First-principles data

Crystal, Symmetry, Case, Functional, Remark, Result, experiment
trigonal ScCsS2O8, P-3m1, -, r²SCAN, -, lowest q = 0 optical phonon frequency ν_opt (minus sign if imaginary) -80.80 cm-1; ⟨ε_∞⟩ 2.485; orientationally averaged refractive index in the long-wavelength limit 1.576; n_e − n_o -0.038, "ScCsS2O8 (trigonal, anhydrous alum type, P321): refractive index 1.558 (single crystal, at 589 nm, in the basal plane)"
P-3m1 PtSe2(0001) on R-3m PdCoO2(0001), -, -, r2SCAN+rVV10, -, ideal work of separation 2.57 J m-2; shortest interatomic distance across the interface 2.32 angstrom; contact potential V_c 0.42 eV, -
triclinic WLiNa3O5(110) surface, P-1, 8.7 Å film, HSE, -, surface IP 5.97 eV, -
orthorhombic V5Ge(110) surface, Cmmm, half a layer of Ge termination above V, r²SCAN, -, perpendicular relaxation of the outermost germanium atoms away from the slab's central plane -0.13 angstrom, -
monoclinic PuLi2K2O4, C2/m, -, r2SCAN+U, -, net magnetization 0.00 μ_B/atom, -
cubic TiCu4Te4, P-43m, temperature: 300, r²SCAN, -, r2SCAN BTE lattice thermal conductivity along c at 300 K 5.05 W/(m K); lattice thermal conductivity enhancement on isotopic purification at 300 K (r2SCAN) 0.87 %, -
triclinic ordered Hf0.25Ti0.75O2, P-1, Cr(Hf), r2SCAN with HSE06 band edges, -, number of unpaired electrons (q = +2) 0.00; number of unpaired electrons (q = +1) 1; number of unpaired electrons (q = 0) 2; number of unpaired electrons (q = -1) 3, -
cuprostibite (dicopper antimonide), -, -, HSE, -, ΔH_f -0.05 eV per atom, "formation enthalpy -12 kJ/mol, or -0.04 eV/atom (thermochemical compilation)"
tetragonal PtIr2Sc3, P4/mmm, -, r²SCAN, "metallic, and in good metals electrons carry most of the heat", Pugh's ductility index (B/G) 2.56; v_l 4.70 km s⁻¹; speed of sound (transverse waves) 2.38 km s⁻¹; v_m 2.67 km s⁻¹; T_Debye 309 K; κ_min 0.80 W/(m K), -
rhombohedral YNaSSe, R3m, -, MACE-MPA-0 (machine-learned potential), -, average volume per atom 24.7 A^3/atom, -
rhombohedral InLaH6, R-3m, -, HSE, -, average volume per atom 10.9 A^3/atom, -
rhombohedral Al2MgY4, R-3m, -, r²SCAN, -, max. atomic-sphere spin moment m_s 0.17 μ_B, -
orthorhombic SnGaZnAs3, Imm2, -, QSGW with the vertex, -, vertex-corrected QSGW band gap 0.59 eV; smallest direct gap in vertex-corrected quasiparticle self-consistent GW 0.59 eV, -
monoclinic ZrNF (zirconium nitride fluoride), P21/c, -, r²SCAN, -, highest principal lattice thermal conductivity (LTC) at 300 K from an r2SCAN phonon BTE calculation 9.22 W/(m K), -
monoclinic VNbO4, P2/c, at 300 K, r2SCAN+U, -, median mean free path of heat-carrying phonons 32 nm; median group speed of heat-conducting phonon modes 3.6 km s⁻¹; median relaxation time of heat-carrying phonons 7.6 ps, -
Pt2MnSe6, -, "v(Pt)[0] in a sheet, 27-atom cell", r2SCAN+rVV10, -, computed maximum gap around the Fermi energy 0.477 eV; computed E_gap (HOMO-LUMO) 0.477 eV, -
triclinic Mo6YLiSe8, P1, "v(Se)[0], Se-rich", r²SCAN, -, formation energy 3.08 eV, -
cubic GaIrRuZr, F-43m, -, r²SCAN, -, solar energy absorption of an opaque layer 48 %; visible transmittance T_vis at a film thickness of 10 nm 20 %; average imaginary part of the interband relative permittivity (800–2500 nm) 20, -
orthorhombic Mo2Ca3O7, Cmc21, -, r²SCAN, -, ρ 4.67 g/cm3; energy above the convex hull of competing phases 44 meV/atom; cohesive energy 5.82 eV per atom, -
monoclinic TlPtH4, C2/c, -, r²SCAN, -, average volume per atom 14.1 A^3/atom, -
rhombohedral Mo3VGaS8, R3m, -, r2SCAN with spin–orbit coupling, -, magnetocrystalline anisotropy K -1.27 MJ/m³; MAE -1.8 meV per magnetic atom; net spin magnetization 0.10 T, -
YbCu, Pnma, -, r²SCAN, -, reflectivity at 450 nm 61 %; reflectivity at 550 nm 66 %; reflectivity at 633 nm 69 %; reflectivity at 650 nm 69 %, -
tetragonal Pt4CoCa2Ge3, P-4m2, -, r²SCAN, -, computed bandgap energy 0.00 eV, -
triclinic FeLa2GeO6, P-1, -, r2SCAN+U, -, electron effective mass for density of states calculations 8.1 m_e; 300 K effective density of conduction-band states N_C 5.8e+20 per cm³; gap to the next-higher conduction band in the same spin channel 0.00 eV; hole mass 7.0 m_e; hole density-of-states effective mass 7.7 m_e; 300 K effective density of valence-band states N_V 5.3e+20 per cm³, -